First-principles data

r2SCAN predicts that Sr4MgRe2O12 [R-3m] has a formation energy per atom of -2.66 eV per atom. Boltzmann equation in PET-OMat, on a structure that the potential relaxed and DFT didn't gives Sm2VPO8 [P-1] (temperature: 300) an off-diagonal share of the lattice thermal conductivity at 300 K in an MLIP-based BTE calculation of 23 %, a fraction of the scattering of heat-carrying phonons arising from four-phonon (4ph) processes at 300 K in a Boltzmann transport calculation with a machine learning interatomic potential (MLIP) of 7 %, a MFP below which phonons contribute 50% of κ_lat at 300 K (ML potential, BTE) of 8.3 nm, an a-axis lattice thermal conductivity at 300 K (BTE, machine-learned potential) of 1.70 W m⁻¹ K⁻¹, a MLIP-based phonon thermal conductivity in the b direction at 300 K from Boltzmann transport theory of 1.64 W m⁻¹ K⁻¹ and a lattice thermal conductivity along [001] at 300 K obtained by solving the BTE with MLIP force constants of 1.86 W m⁻¹ K⁻¹. PBEsol gives VFeBi [F-43m] a harmonic average of the effective mass of holes over crystal directions of 1.081 m_e, a GH of 29.60 GPa, a modulus of elasticity (Hill average) of 83.54 GPa, an elastic tensor component C11 of 266.2 GPa and an elastic tensor component C12 of 102.3 GPa. r2SCAN gives B2 RuAl [Pm-3m] an intrinsic resistivity at 300 K of 6.7 uOhm cm. In the lab, RuAl (Pm-3m) shows a resistivity of 14.3 μΩ cm (polycrystal, 300 K, van der Pauw).